Calculated properties

Q: What does PBEsol+D3(BJ) give for Sn₃S₂Se₄ (Cm, No. 8)?
A: The calculated smallest direct gap is 0.704 eV.

Q: What does r2SCAN with HSE06 band edges give for Al at the Mg position in magnesite (magnesium carbonate) (in the growth that favours it most) (remark: further charges may be stable)?
A: The formation energy with Fermi level in mid gap is 0.81 eV.

Q: What does r2SCAN with HSE06 band edges give for Cr on Zn's site in CdZn3S4 (P-43m) (in the growth that favours it most) (remark: further charges may be stable)?
A: The formation energy with Fermi level at valence band top (charge +2) is -0.48 eV, the formation energy with Fermi level at valence band top (charge +1) is -0.29 eV, the formation energy with Fermi level at valence band top (charge 0) is 0.86 eV and the formation energy with Fermi level at valence band top (charge -1) is 3.44 eV.

Task: estimate the the study of doping limits (r2SCAN, against HSE06's band edges) result for zinc polonide (ZnPo) (F4̄3m, No. 216).
Answer: n-type doping limit below the conduction-band bottom -0.70 eV and p-type doping limit above the valence-band top -0.42 eV

Q: What does r²SCAN give for Pd₂CuSn intermetallic (Pmmn, No. 59)?
A: The colour CIELAB (L*) is 75, the colour CIELAB (a*) is 1, the colour CIELAB (b*) is 7 and the colour CIELAB (C*) is 7.

Q: What does r²SCAN give for Ti₂Mo₅Co intermetallic (Pmmm, No. 47) (+2% uniaxial strain along [100])?
A: The volume is 15.2 Å³ per atom.

Q: What does r²SCAN give for a (010)-oriented surface of BiMgO₅As (P1̄, No. 2) (terminated by O over As)?
A: The filled surface states above valence top is 0.26 eV, the empty surface states below conduction bottom is 0.29 eV and the tensile surface stress averaged over directions is 2.1 N/m.

Task: estimate the r2SCAN+rVV10 result for KHgNbBr₆ (potassium mercury niobium bromide) (P3̄1c, No. 163).
Answer: quadrupole coupling size (Nb) 11.7 MHz, highest NQR line (Nb) 1.95 MHz, field gradient Vzz (Br) 18.2 ×10²¹ V/m², field gradient's asymmetry (Br) 0.16, quadrupole coupling size (Br) 136 MHz and highest NQR line (Br) 68.4 MHz

Q: What does r2SCAN+D4 give for La₄Cu₆MnS₁₀ (lanthanum copper manganese sulfide) (P1̄, No. 2)?
A: The calculated least direct gap is 1.73 eV.

Q: What does PBEsol give for SrMg2Hg2 (I4/mmm)?
A: The energy of formation is -0.42 eV per atom.

Q: What does an estimate of Ce³⁺'s light (PBEsol ΔSCF and a learned potential's force constants, scaled to measurement) give for ordered K₀.₅Li₀.₅Ba₀.₅Ca₀.₅H₃ (F4̄3m, No. 216) (remark: in a strongly distorted host)?
A: The estimated energy of Ce³⁺'s 5d-4f emission is 1.00 eV.

Task: estimate the r²SCAN result for CuAu-I-type PdMn.
Answer: plasma frequency 2.79 eV, rms Fermi velocity 6.17 ×10⁵ m/s, resistivity times mean free path 41.3 ×10⁻¹⁶ Ω m², lowest plasma frequency 2.54 eV, highest plasma frequency 2.90 eV and resistivity times mean free path along best axis 37.9 ×10⁻¹⁶ Ω m²

Q: What does r²SCAN give for a (111)-oriented surface of Mn₇Pd₉ intermetallic (I4/mmm, No. 139) (terminated by Mn₇Pd₉ over Mn₇Pd₉)?
A: The tensile surface stress averaged over directions is 1.2 N/m.

Q: What does HSE06+SOC give for n-type conduction in CaSi₇N₁₀ (Pc, No. 7)?
A: The Seebeck coefficient at 600 K (doping 1e+18 per cm³) is -507 μV/K, the Seebeck coefficient at 600 K (doping 1e+19 per cm³) is -311 μV/K, the Seebeck coefficient at 600 K (doping 1e+20 per cm³) is -134 μV/K and the Seebeck coefficient at 600 K (doping 1e+21 per cm³) is -29 μV/K.

Q: What does r²SCAN give for Pd₅Ag₂Sb (palladium silver antimonide) (I4/mmm, No. 139)?
A: The mean Bader charge (Pd) is -0.18 e, the mean Bader charge (Ag) is 0.09 e and the mean Bader charge (Sb) is 0.70 e.

Task: estimate the r²SCAN result for Cu2MgGeSe4 (I-42m).
Answer: specific heat at 300 K 0.352 J/(g K)

Task: estimate the r2SCAN+rVV10 result for ordered AuIn₀.₅Ga₀.₅Se₂ (I4̄, No. 82).
Answer: density 7.24 g/cm³

Q: What does r2SCAN+rVV10 give for a (001)-oriented surface of dineodymium tritelluride (Nd₂Te₃) (Pnma, No. 62) (terminated by a half layer of Nd over Te, from the bulk band edges) (remark: 4f levels left out)?
A: The surface ionization energy is 4.38 eV.

Task: estimate the r²SCAN result for BiPtGaO₆ (bismuth platinum gallium oxide) (P3̄1c, No. 163).
Answer: absorption of a small sphere in water (400 to 700 nm) 10 μm²/μm³ and absorption of a small sphere in water (700 to 1350 nm) 8.8 μm²/μm³

Task: estimate the r²SCAN result for Ga₂CuIr₂CoTi₂ (P4̄m2, No. 115).
Answer: mean Bader charge (Ti) 1.49 e, mean Bader charge (Co) -0.15 e, mean Bader charge (Ir) -1.70 e, mean Bader charge (Cu) -0.17 e and mean Bader charge (Ga) 0.37 e

Q: What does HSE06 give for CdHgAsBr (P2/m, No. 10)?
A: The calculated least direct gap is 1.86 eV.

Task: estimate the r²SCAN result for Pb₂SnCd₃Na₃K₃S₁₂ (C2, No. 5).
Answer: onset of strong absorption (10 per μm) 2.291 eV, reflectance at 589 nm 22.02 %, refractive index at 589 nm 2.755, extinction coefficient at 589 nm 0.174, refractive index at 193 nm 2.020 and extinction coefficient at 193 nm 1.431

Task: estimate the r2SCAN with HSE06 band edges result for WC on CdSe(000-1) (remark: this method failed a lab check: a barrier's change between two contacts on one III–V crystal; this method failed a lab check: a barrier's change between two nitrides or other such compounds on Si or Ge).
Answer: electron barrier 0.485 eV and hole barrier 0.930 eV

Task: estimate the PET-MAD-S 1.6+D3(BJ) (machine-learned potential) result for ordered Ga₀.₇₅Al₀.₁₂₅In₀.₁₂₅Se₀.₅S₀.₅ (Cm, No. 8).
Answer: energy of formation -0.78 eV per atom

Task: estimate the r²SCAN result for Sr₂MgCuZn₂ intermetallic (Ibam, No. 72).
Answer: width of hyperbolic range 0.00 eV and mean interband ε2 from 800 to 2500 nm 35

Q: What does r²SCAN give for LiAuS (lithium gold sulfide) (Fddd, No. 70)?
A: The electron Frohlich coupling is 0.553, the electron polaron binding is 21 meV, the electron polaron mass is 0.25 m_e, the hole Frohlich coupling is 1.06, the hole polaron binding is 41 meV and the mean longitudinal polar phonon is 38 meV.

Q: What does r²SCAN give for Sr₂IrPdAl₄ intermetallic (Amm2, No. 38)?
A: The interband ε2 (0.5 eV) is 57, the interband ε2 (0.75 eV) is 44, the interband ε2 (1 eV) is 26, the interband ε2 (1.25 eV) is 21, the interband ε2 (1.5 eV) is 16 and the interband ε2 (2 eV) is 8.3.

Q: What does r²SCAN give for Si at the Zr position neighboring La at the Zr position in m-zirconium(IV) oxide?
A: The binding energy (positive if they attract) (La_Zr(-1) + Si_Zr(+1) → La_Zr–Si_Zr(0)) is 1.21 eV and the binding energy (positive if they attract) (La_Zr(-1) + Si_Zr(0) → La_Zr–Si_Zr(-1)) is 0.77 eV.

Task: estimate the HSE06 result for Al₅NAs₄ (R3m, No. 160).
Answer: energy of formation -0.51 eV per atom

Q: What does a thermal average over PBEsol's bands (fitted to HSE06's) give for aluminium nitride (AlN) (F4̄3m, No. 216)?
A: The electrons' conductivity mass on HSE06's bands is 0.367 mₑ.

Task: estimate the r2SCAN+rVV10 result for KNa₂AlP₂ (potassium sodium aluminum phosphide) (Ibam, No. 72).
Answer: hole mass (along c) 0.67 m_e, hole mass (along a) 1.3 m_e and hole mass (along b) 3.8 m_e

Q: What does r2SCAN+rVV10 with HSE06 band edges give for Pm-3m MgPd(110) on F-43m AlSb(110) (remark: this method failed a lab check: a barrier's change between two metals on one substrate)?
A: The electron barrier is 1.04 eV and the hole barrier is 0.51 eV.